Simulation summary

Compound & Space group & System & Method & Electron work function [eV] & observed \\
\hline
Fe$_{11}$Si$_5$ & Pm$\bar{3}$m & (100)-oriented surface, Fe$_2$Si$_2$-terminated, with 4 Fe beneath & r²SCAN & 4.0 & - \\
Hf$_2$CuN & P6$_3$/mmc & (10$\bar{1}$0)-oriented surface & r²SCAN & 3.8 & - \\
RuIr & P$\bar{6}$m2 & (11$\bar{2}$0)-oriented surface, film thickness 5.4 Å & rev-vdW-DF2 & 4.9 & - \\
C40 vanadium disilicide & P6$_4$22 & (10$\bar{1}$1)-oriented surface, Si-terminated, with VSi beneath & r²SCAN & 4.6 & VSi2 (P6422): work function = 4.63 eV (photoemission in ultrahigh vacuum) \\
In$_3$Se$_4$ & C2/m & (110)-oriented surface, film thickness 7.6 Å & HSE03 & 4.4 & - \\
PdBiAs & P213 & (001) surface, 12.7 Å film & r2SCAN+SOC & 4.5 & - \\
TiTaN$_2$ & P4/mmm & (110)-oriented surface & r²SCAN & 2.9 & - \\
CaCu$_3$ & R$\bar{3}$m & (11$\bar{2}$0)-oriented surface, film thickness 4.1 Å & GGA-PBEsol & 4.0 & - \\
ZrTiMo & Imma & (103)-oriented surface & r²SCAN & 3.7 & - \\
Sc$_3$RuSi$_3$ & Pnma & (101)-oriented surface, Ru-terminated, with ScSi beneath & r²SCAN & 3.6 & - \\
PdCo$_3$SiGe$_3$ & Cm & (010)-oriented surface, film thickness 8.9 Å & GAM & 4.5 & - \\
BiZr$_2$O$_2$ & I4/mmm & (001)-oriented surface & r2SCAN+rVV10 & 5.1 & - \\
Tm3Mg11 & Immm & (141) surface & r²SCAN & 3.7 & - \\
CeIrSi & P2$_1$3 & (210)-oriented surface & r²SCAN & 3.7 & - \\
LaAu$_2$ & - & (110) thin film, with a thickness of about 8 Å & BEEF-vdW & 3.6 & - \\
V$_6$Si$_5$ & Ibam & (010)-oriented surface, VSi-terminated, with V beneath & r²SCAN & 4.2 & - \\
Ti$_5$NbTe$_2$ & P$\bar{4}$m2 & (001)-oriented surface & r2SCAN+rVV10 & 3.5 & - \\
SrAgGa$_6$ & P4/mmm & (101)-oriented surface, Sr-terminated, with Ga beneath & r²SCAN & 2.8 & - \\
TbMg2 & P63/mmc & (11-20) surface & r²SCAN & 3.6 & - \\
Ag3Al5 & Cm & (010) surface, 7.3 Å film & r²SCAN & 4.2 & - \\
AgCu$_3$F$_9$ & P2$_1$/m & (010)-oriented surface, terminated by F (out of AgF$_3$), with 3 F beneath & r²SCAN & 8.7 & - \\
ReNi$_2$ & Immm & (015)-oriented surface, spin-restricted & r²SCAN & 5.4 & - \\
ZrVAl & Imma & (011) surface, ending in V2Al over Zr & r²SCAN & 4.1 & - \\
SrRu$_4$Sb$_{12}$ & Im$\bar{3}$ & (211)-oriented surface, Sb-terminated, with Sb and Sb beneath & r²SCAN & 4.7 & - \\